Computed values

When Hf₂TiPd₄Sb₄ in I4̄2m is calculated with r2SCAN (remark: signs depend on the cell's orientation), the electronic contribution to the electro-optic coefficient r41 is 1.75 pm/V and the electronic contribution to the electro-optic coefficient r63 is 1.67 pm/V.
We ran r2SCAN on PrCo(CN)6 in P63/mmc and found that its vibrational free energy at 50 K is 108 meV atom⁻¹, its vibrational free energy at 100 K is 105 meV atom⁻¹, its vibrational free energy at 200 K is 94 meV atom⁻¹, its vibrational free energy at 298 K is 76 meV atom⁻¹, its vibrational free energy at 600 K is -12 meV atom⁻¹ and its vibrational free energy at 1000 K is -178 meV atom⁻¹.
We ran r2SCAN on Sc3AlSi2 in Immm and found that its EFG Vzz (Al) is -2.53 ×10²¹ V/m², its quadrupole asymmetry parameter for aluminum is 0.54, its absolute value of the nuclear quadrupole coupling constant of aluminum is 8.98 MHz, its highest nuclear quadrupole resonance frequency of aluminum is 2.56 MHz, its EFG Vzz (Si) is 2.03 ×10²¹ V/m² and its quadrupole asymmetry parameter for silicon is 0.87.
When AgAlSnTe₄ in I4̄ is calculated with HSE06, the computed direct gap Eg^dir is 1.68 eV, the density is 5.34 g/cm^3 and the energy above the convex hull of competing phases is -2 meV atom⁻¹.
When Al₂SiO₅ in Cmcm is calculated with r2SCAN+D3(BJ), the volume is 9.1 Å³ per atom. In the lab, Al2SiO5 (P-1) shows a volume of 9.17 Å³/atom (298 K, diffraction).
When ordered Ba₀.₂₅Ca₀.₇₅Se(110) in P4/mmm (12.2-Å-thick slab) is calculated with HSE06, the mean distance to the closest neighbouring atom is 2.957 angstrom, the vertical distance between the film's topmost and bottommost nuclei is 9.837 angstrom and the smallest interatomic separation is 2.876 angstrom.
We ran r2SCAN on Np₂S₃ (neptunium sesquisulfide) in Pnma and found that its DOS at EF is 0.037 per eV per atom.
We ran PBEsol on ordered MnIn₀.₅Al₀.₅ in P4/mmm (using the Mn₂InGa cell parameters) and found that its min. optical phonon freq. at Γ (imag. as negative) is 121.7 cm^-1.